First-principles data

Formula & Space group & System & Theory & V/N [Å3/atom] & measured \\
\hline
PdCoNi2Si8 & R-3m & at 6 GPa & r2SCAN meta-GGA & 13 & - \\
Mn₂TiO₅ & Cc, #9 & - & r²SCAN+U & 11 & - \\
Cd₃CoCr₈S₁₆ & P6₃mc, #186 & - & r2SCAN meta-GGA & 19 & - \\
RbGa(SeO₃)(SeO₄) & R-3m, #166 & - & r2SCAN meta-GGA & 16 & - \\
Ag2MgF8 & P21/c & - & r2SCAN meta-GGA & 13 & - \\
Ba2AlPbS6 & P4/mmm & - & MACE-MPA-0 (machine-learned potential) & 26 & - \\
Mn₄Pd₃Zn & Pmmm, #47 & - & r2SCAN meta-GGA & 15 & - \\
KVBrCl₅ & Imm2, #44 & - & vdW-DF3-opt1 & 27 & - \\
Y2TaNbGe2 & P-4m2 & - & r2SCAN meta-GGA & 21 & - \\
Y₂ZnTe & Cmcm, #63 & - & r²SCAN+rVV10 & 26 & - \\
TmNi6Ge6 & Immm & - & r2SCAN meta-GGA & 13 & - \\
anatase-type SnO₂ & - & - & r2SCAN meta-GGA & 14 & SnO2 (P42/mnm): volume 11.97 Å³/atom (diffraction) \\